{"formula": "LuMn2SiN", "sg": "Cmcm", "xc": "r²SCAN", "net magnetization [μ_B/atom]": 0.00}
{"formula": "rock salt plutonium antimonide", "xc": "GGA-PBEsol", "net magnetization [μ_B/atom]": 2.50, "lab value": "saturation moment per atom 0.34 μB (single crystal, 5 K, SQUID magnetization)"}
{"formula": "anti-ReO3-type trisodium nitride", "xc": "r²SCAN", "net magnetization [μ_B/atom]": 0.00}
{"formula": "trigonal Sn3Si3Bi", "sg": "P-3m1, no. 164", "xc": "r²SCAN", "net magnetization [μ_B/atom]": 0.00}